DFT results

MnAu5 (P-62m), at 6 GPa by HSE → lowest optical phonon frequency at Γ (imaginary shown as negative) 61.09 1/cm
rhombohedral SSc5Se4 (R-3m) by r²SCAN → shear modulus G 47 GPa, elastic modulus (E) 121 GPa
orthorhombic Au4Ca2GaIn2Zn (C222) by MACE-MPA-0 (machine-learned potential) → lowest optical phonon frequency at Γ (imaginary shown as negative) 27.93 1/cm
orthorhombic La3O7Rh (Cmcm) by r²SCAN → density 6.64 g/cm3, energy relative to the most stable decomposition products 23 meV per atom, cohesion energy 6.19 eV per atom
trigonal Ag2Ba3P4Zn2 (P-3m1) by r²SCAN+rVV10 → formation energy -0.82 eV per atom
trigonal Ge2O7Rb2Sn2 (P-3m1) by r²SCAN → r2SCAN gap without SOC 3.01 eV
Fr2NaAt (P4/mmm) by HSE → computed VBM–CBM gap 0.00 eV
CaZrO3/GaN heterojunction by dielectric-dependent PBE0 (remark: a learned potential made the glass) → computed Eg,ins 5.85 eV
Se (Cc) by HSE → computed Eg^dir 1.37 eV, computed band-gap energy (incl. SOC) 1.26 eV [experiment: Se (P3121): band gap 1.74 eV; Se (P3221): smallest direct gap 1.95 eV (at an unstated temperature)]
Os4Al13 (C2/m), (001) surface, ending in Al over Al and Al by r²SCAN → outward shift δz of outer Al atoms with respect to mid-slab -0.19 angstrom
monoclinic Ba3O4Pb (C2/m) by r²SCAN → E_hull 16 meV per atom, cohesion energy 4.95 eV per atom, density 6.81 g/cm3, formation enthalpy with spin-orbit coupling -2.388 eV per atom
monoclinic Ba2O6RhRu (C2/m) by r²SCAN → ⟨q_Bader⟩(Ba) 1.62 e, ⟨q_Bader⟩(Rh) 1.40 e, ⟨q_Bader⟩(Ru) 1.96 e, ⟨q_Bader⟩(O) -1.10 e